First-principles data

Compound & Symmetry & Case & Theory & Remark & Result & lab value \\
\hline
La$_{4}$AsP$_{2}$Te & P2/m, No. 10 & - & r2SCAN+rVV10 & - & ε$_{2}$^inter(0.5 eV) 2.9; ε$_{2}$^inter(0.75 eV) 0.57; ε$_{2}$^inter(1 eV) 0.34; ε$_{2}$^inter(1.25 eV) 0.92; ε$_{2}$^inter(1.5 eV) 2.3; ε$_{2}$^inter(2 eV) 6.0 & - \\
ordered Sr$_{0.5}$Ca$_{0.5}$CuGe & P-3m1, No. 164 & - & r2SCAN & - & volume-normalized absorption cross section of a small nanosphere in water (400–700 nm) 37 μm²/μm³; volume-normalized absorption cross section of a small nanosphere in water (700–1350 nm) 5.1 μm²/μm³ & - \\
ordered PbZr$_{0.2}$Ti$_{0.8}$O$_{3}$ & Cmm2, No. 35 & - & r2SCAN & - & mean atomic volume 13 A^3/atom & - \\
CoMoF$_{6}$ & R-3, No. 148 & - & r2SCAN+U & - & minimum molybdenum–fluorine bond distance d$_{min}$ 1.97 angstrom; minimum cobalt–fluorine bond distance d$_{min}$ 2.03 angstrom & - \\
R-3m RbLaO2(0001) on I4/mmm CaO2(001) & - & - & r2SCAN+rVV10 with HSE06 band edges & - & valence band step from CaO$_{2}$ to RbLaO$_{2}$ 3.62 eV; conduction band step from CaO$_{2}$ to RbLaO$_{2}$ 3.26 eV & - \\
Cs$_{3}$AlP$_{2}$ & P2$_{1}$/c, No. 14 & - & r2SCAN+rVV10 & - & computed E$_{g}$ 1.4 eV & - \\
SrNi2Al9 & P6/mmm & - & r2SCAN & - & L* value 85; CIELAB a* -2; b* value 1; C* 2 & - \\
gamma-Ce$_{3}$Al & - & - & r2SCAN & - & plasma frequency ω$_{p}$ 1.68 eV; root mean square (RMS) electron velocity on the Fermi surface 1.27 ×10⁵ m/s; λ × ρ$_{0}$ 26.9 ×10⁻¹⁶ Ω m²; lowest plasma frequency ω$_{p}$ 1.43 eV; maximum Drude plasma frequency 1.83 eV; ρλ product along the best axis 23.0 ×10⁻¹⁶ Ω m² & - \\
C$_{18}$H$_{12}$N$_{2}$Se$_{2}$ & P-1, No. 2 & - & LDA & - & mean density of states in a window of roughly ±0.4 eV centred on E$_{F}$ 0.060 states/eV per atom & - \\
ordered Zn$_{0.5}$Mg$_{0.5}$Se$_{0.25}$Te$_{0.75}$ & R3m, No. 160 & same cell size and shape as Cd$_{2}$Mg$_{2}$SeTe$_{3}$ & PBEsol & - & computed E$_{g}$ 1.1 eV & - \\
Au$_{2}$In$_{2}$BiSb & P-4m2, No. 115 & - & r2SCAN & - & formation energy per atom -0.1 eV atom⁻¹ & - \\
C$_{4}$H$_{6}$ClLiN$_{2}$ & Pca2$_{1}$, No. 29 & - & r2SCAN+rVV10 & - & shear modulus G 4.0 GPa; elastic modulus 10.3 GPa; Poisson ratio 0.30; mass per unit volume 1.22 g/cc; bulk modulus B 7.6 GPa; universal anisotropy index A^U 1.7 & - \\
La$_{5}$Ga$_{3}$ & P4/ncc, No. 130 & - & r2SCAN & - & Ga 4p orbital occupancy per atom 2.2; centre of gravity of the occupied Ga 4p states with respect to the Fermi energy -1.24 eV & - \\
BaAg2Se2 & I4/mmm & - & r2SCAN+rVV10 & - & effective mass of electrons 0.18 mₑ & - \\
La$_{12}$InSi$_{6}$ & Im-3, No. 204 & - & r2SCAN & - & mean atomic volume 31 A^3/atom & - \\
MgCuAu2 & Fm-3m & - & r2SCAN & - & ε$_{2}$^inter(0.5 eV) 56; ε$_{2}$^inter(0.75 eV) 28; ε$_{2}$^inter(1 eV) 21; ε$_{2}$^inter(1.25 eV) 9.0; ε$_{2}$^inter(1.5 eV) 5.7; ε$_{2}$^inter(2 eV) 5.8 & - \\
OsTe$_{2}$ & Pa-3, No. 205 & - & rVV10 & - & formation energy per atom 0.0 eV atom⁻¹ & - \\
rhombohedral perovskite LaAlO$_{3}$ & - & N incorporated on the O sublattice neighboring the H interstitial (N$_{\mathrm{O}}$–H$_{\mathrm{i}}$) & HSE06 & the host may rearrange around N_O–H_i(+2) & spin magnetic moment in the +2 charge state 0 μ_B & - \\
MgNiO$_{2}$ & Pmmm, No. 47 & - & HSE06 & - & formation energy per atom -2.2 eV atom⁻¹ & - \\
CoPdNi$_{4}$ & P3m1, No. 156 & - & EAM (force field) & - & stiffness matrix element C44 54.96 GPa; Poisson's ratio (Hill) 0.328; v$_{L}$ (polycrystal) 5.177 km s⁻¹; aggregate shear-wave velocity V$_{S}$ 2.621 km s⁻¹; Debye temperature Θ$_{D}$ from the average sound velocity 384.7 K & - \\
Pr$_{4}$MgCo & F-43m, No. 216 & - & r2SCAN & - & number of electrons per f.u. not assigned to any atom 0.11 & - \\
RbZnBe$_{3}$F$_{9}$ & P-6c2, No. 188 & positive charge carriers (holes) & r2SCAN+SOC & The holes are so heavy that they may hop rather than move in bands, which the calculation assumes & Seebeck coefficient S at T = 600 K and doping concentration 1e+18 cm⁻³ 846 μV K⁻¹; Seebeck coefficient S at T = 600 K and doping concentration 1e+19 cm⁻³ 647 μV K⁻¹; Seebeck coefficient S at T = 600 K and doping concentration 1e+20 cm⁻³ 448 μV K⁻¹; Seebeck coefficient S at T = 600 K and doping concentration 1e+21 cm⁻³ 247 μV K⁻¹ & - \\
BiCu$_{3}$O$_{6}$ & Cmmm, No. 65 & - & r2SCAN & - & K$_{0}$ 164 GPa & - \\
chalcopyrite CuGaS$_{2}$ & I-42d, No. 122 & uniaxially strained by -1% along [110] & HSE06 & - & computed minimum direct band gap 2.227 eV; strain energy per atom 0.689 meV atom⁻¹; uniaxial stress σ (positive in tension) -0.948 GPa & unstrained CuGaS2 (chalcopyrite, I-42d): band gap = 2.43 eV \\